DFT results

## NaYRuH6 (space group F-43m)
r2SCAN results
atomic volume: 9.5 Å3/atom

## K₂MnSb₂Se₆ (space group C2/m)
r2SCAN+rVV10 results
atomic volume: 28.6 Å3/atom

## MgYAuCu (space group F4̄3m)
PET-OMat-S (machine-learned potential) results
atomic volume: 19.7 Å3/atom

## Sr₂FeAsO₆ (space group Fm3̄m)
r2SCAN+U results
atomic volume: 11.4 Å3/atom

## InSbO₄ (space group P2₁/c)
r2SCAN results
atomic volume: 12.0 Å3/atom

## Y5CuGa4 (space group P4/mmm)
r2SCAN results
atomic volume: 22.4 Å3/atom

## Cs₆Au₂HCl₃ (space group C2/m)
r2SCAN+rVV10 results
atomic volume: 41.4 Å3/atom

## Ga₇P₃As₃Sb (space group R3m), -1.2% uniaxial deformation along [0001]
PBEsol results
atomic volume: 22.2 Å3/atom

## Fe₄Co₈Ga₃Ge (space group R3̄m)
r2SCAN results
atomic volume: 11.4 Å3/atom

## Na2In2TeSe3 (space group C2)
MACE-MPA-0 (machine-learned potential) results
atomic volume: 32.9 Å3/atom

## Ga₃NSb₂ (space group Cm)
r2SCAN results
atomic volume: 21.8 Å3/atom

## MgLa₃O (space group Pm3̄m), +2% uniaxial deformation along [001]
PBEsol results
atomic volume: 25.9 Å3/atom

## AlGe (space group Cmc2₁)
r2SCAN results
atomic volume: 21.6 Å3/atom

## SrCu₃O₄ (space group Pm3̄n)
r2SCAN results
atomic volume: 11.4 Å3/atom

## RbAs3O6 (space group P-1)
HSEsol results
atomic volume: 17.4 Å3/atom

## La₈Au₂Ag (space group C2/m)
PBEsol results
atomic volume: 29.6 Å3/atom

## ordered Ga₀.₅Al₁.₅O₃ (space group R3̄)
r2SCAN results
atomic volume: 8.8 Å3/atom

## Tb₂RhAl₃ (space group R3̄m)
r2SCAN results
atomic volume: 19.1 Å3/atom

## Ta₂B₂C (space group R3̄m)
r2SCAN results
atomic volume: 9.9 Å3/atom

## AuInO₂ (space group P6₃/mmc)
MACE-MPA-0 (machine-learned potential) results
atomic volume: 15.6 Å3/atom

## ScVTe₂O₈ (space group P2₁/c)
r2SCAN+rVV10 results
atomic volume: 13.6 Å3/atom
measured: volume 13.98 Å³/atom (298 K, diffraction)

## TiZr3S4Se4 (space group P3m1)
r2SCAN+D3(BJ) results
atomic volume: 23.2 Å3/atom

## Sc₄NO₃ (space group Pm3̄m)
optB86b-vdW results
atomic volume: 11.0 Å3/atom

## ordered CuS₀.₅Te₀.₅ (space group I4̄2d)
r2SCAN results
atomic volume: 20.7 Å3/atom

## YPd₇ (space group Fm3̄m)
SG4 results
atomic volume: 15.5 Å3/atom

## rutile VO₂ (space group P4₂/mnm), at 2.5 GPa
MS-PBEl results
atomic volume: 9.9 Å3/atom
measured: VO2 (P42/mnm) at ambient pressure: volume 9.77 Å³/atom (diffraction)

## ScTa₆Nb₂ (space group P3̄m1)
r2SCAN results
atomic volume: 18.6 Å3/atom

## Hf₂ZrSeTe₅ (space group P3m1)
rev-vdW-DF2 results
atomic volume: 29.0 Å3/atom

## Ba₂AlNpTe₅ (space group Cmc2₁)
r2SCAN+rVV10 results
atomic volume: 36.2 Å3/atom

## KZrO₃ (space group C2/m)
SevenNet-0 (machine-learned potential) results
atomic volume: 15.0 Å3/atom

## NaN3 (space group R-3m)
PET-OMat-S (machine-learned potential) results
atomic volume: 15.2 Å3/atom

## TlAgUTe3 (space group Cmcm)
r2SCAN+rVV10 results
atomic volume: 31.6 Å3/atom